First-principles data

Na2Ga2GeS6 (Fdd2) was studied in DFT-r2SCAN, where its max. EO coefficient rij equals 1.42 pm/V, its maximum electro-optic figure of merit n³r equals 12.2 pm/V and its largest n³r divided by the dielectric constant along the field equals 1.59 pm/V.
monoclinic AgHgPS4 (Pc) was studied in DFT-r2SCAN, where its max. EO coefficient rij equals 8.00 pm/V, its maximum electro-optic figure of merit n³r equals 141 pm/V and its largest n³r divided by the dielectric constant along the field equals 11.0 pm/V.
cubic Ag4O4STe (P213) was studied in DFT-r2SCAN, where its max. EO coefficient rij equals 2.58 pm/V, its maximum electro-optic figure of merit n³r equals 41.3 pm/V, its largest n³r divided by the dielectric constant along the field equals 3.59 pm/V and its n equals 2.519.
tetragonal AgGaGeSe4 (I-4) was studied in r2SCAN and r2SCAN+rVV10, where its max. EO coefficient rij equals 5.98 pm/V, its maximum electro-optic figure of merit n³r equals 128 pm/V and its largest n³r divided by the dielectric constant along the field equals 12.6 pm/V.
MgZnS2 (Cm) was studied in DFT-r2SCAN, where its max. EO coefficient rij equals 0.58 pm/V, its maximum electro-optic figure of merit n³r equals 5.72 pm/V and its largest n³r divided by the dielectric constant along the field equals 0.75 pm/V.
orthorhombic LaO9P3 (C2221) was studied in DFT-r2SCAN, where its max. EO coefficient rij equals 1.23 pm/V, its maximum electro-optic figure of merit n³r equals 5.47 pm/V and its largest n³r divided by the dielectric constant along the field equals 0.74 pm/V.
tetragonal Al2GeS (I-42d) was studied in DFT-r2SCAN, where its max. EO coefficient rij equals 2.01 pm/V, its maximum electro-optic figure of merit n³r equals 52.8 pm/V and its largest n³r divided by the dielectric constant along the field equals 4.29 pm/V.
orthorhombic Al5As3S3 (Pmm2) was studied in DFT-r2SCAN, where its max. EO coefficient rij equals 1.28 pm/V, its maximum electro-optic figure of merit n³r equals 19.7 pm/V and its largest n³r divided by the dielectric constant along the field equals 2.15 pm/V.
rhombohedral HgP2 (R3m) was studied in r2SCAN and r2SCAN+rVV10, where its max. EO coefficient rij equals 5.28 pm/V, its maximum electro-optic figure of merit n³r equals 401 pm/V and its largest n³r divided by the dielectric constant along the field equals 22.6 pm/V.
Within DFT-r2SCAN, orthorhombic O23Rb6Si10 (Amm2) is found to have a max. EO coefficient rij of 1.65 pm/V, a maximum electro-optic figure of merit n³r of 6.03 pm/V and a largest n³r divided by the dielectric constant along the field of 0.95 pm/V.
Within r2SCAN and r2SCAN+rVV10, tetragonal AgCd2GaSe4 (I-42m) is found to have a max. EO coefficient rij of 4.32 pm/V, a maximum electro-optic figure of merit n³r of 80.9 pm/V and a largest n³r divided by the dielectric constant along the field of 7.94 pm/V.
orthorhombic Ca3MoN4 (Pmn21) was studied in DFT-r2SCAN, where its max. EO coefficient rij equals 1.64 pm/V, its maximum electro-optic figure of merit n³r equals 18.4 pm/V and its largest n³r divided by the dielectric constant along the field equals 1.44 pm/V.
Within r2SCAN and r2SCAN+rVV10, rhombohedral AsS3Tl3 (R3m) is found to have a max. EO coefficient rij of 4.61 pm/V, a maximum electro-optic figure of merit n³r of 120 pm/V and a largest n³r divided by the dielectric constant along the field of 5.31 pm/V.
CdZn3S4 (P-43m) was studied in DFT-r2SCAN, where its max. EO coefficient rij equals 2.52 pm/V, its maximum electro-optic figure of merit n³r equals 32.2 pm/V, its largest n³r divided by the dielectric constant along the field equals 3.66 pm/V and its n equals 2.338.
rhombohedral BiNb3O24P6 (R3) was studied in DFT-r2SCAN, where its max. EO coefficient rij equals 1.73 pm/V, its maximum electro-optic figure of merit n³r equals 10.5 pm/V and its largest n³r divided by the dielectric constant along the field equals 0.91 pm/V.
Within r2SCAN and r2SCAN+rVV10, monoclinic CH3NH3AsO2·H2O (P21) is found to have a max. EO coefficient rij of 0.85 pm/V, a maximum electro-optic figure of merit n³r of 3.91 pm/V and a largest n³r divided by the dielectric constant along the field of 0.65 pm/V.
Within DFT-r2SCAN, Ba2HfTiO6 (P4mm) is found to have a max. EO coefficient rij of 11.2 pm/V, a maximum electro-optic figure of merit n³r of 115 pm/V and a largest n³r divided by the dielectric constant along the field of 2.74 pm/V.
Within DFT-r2SCAN, hexagonal CuSe7SiY3 (P63) is found to have a max. EO coefficient rij of 0.95 pm/V, a maximum electro-optic figure of merit n³r of 21.8 pm/V and a largest n³r divided by the dielectric constant along the field of 1.25 pm/V.
orthorhombic AlS5ScSr2 (Cmc21) was studied in DFT-r2SCAN, where its max. EO coefficient rij equals 1.39 pm/V, its maximum electro-optic figure of merit n³r equals 15.5 pm/V and its largest n³r divided by the dielectric constant along the field equals 1.21 pm/V.
rhombohedral Ru3Sb2Zr2 (R3m) was studied in DFT-r2SCAN, where its max. EO coefficient rij equals 1.62 pm/V, its maximum electro-optic figure of merit n³r equals 180 pm/V and its largest n³r divided by the dielectric constant along the field equals 4.29 pm/V.
Within DFT-r2SCAN, sulvanite-type Cu3S4Ta is found to have a max. EO coefficient rij of 0.77 pm/V, a maximum electro-optic figure of merit n³r of 10.8 pm/V, a largest n³r divided by the dielectric constant along the field of 1.78 pm/V and a n of 2.411. Experimentally, Cu3S4Ta (P-43m) has a refractive index of 2.19 (film, at 852 nm, optical interference fringes).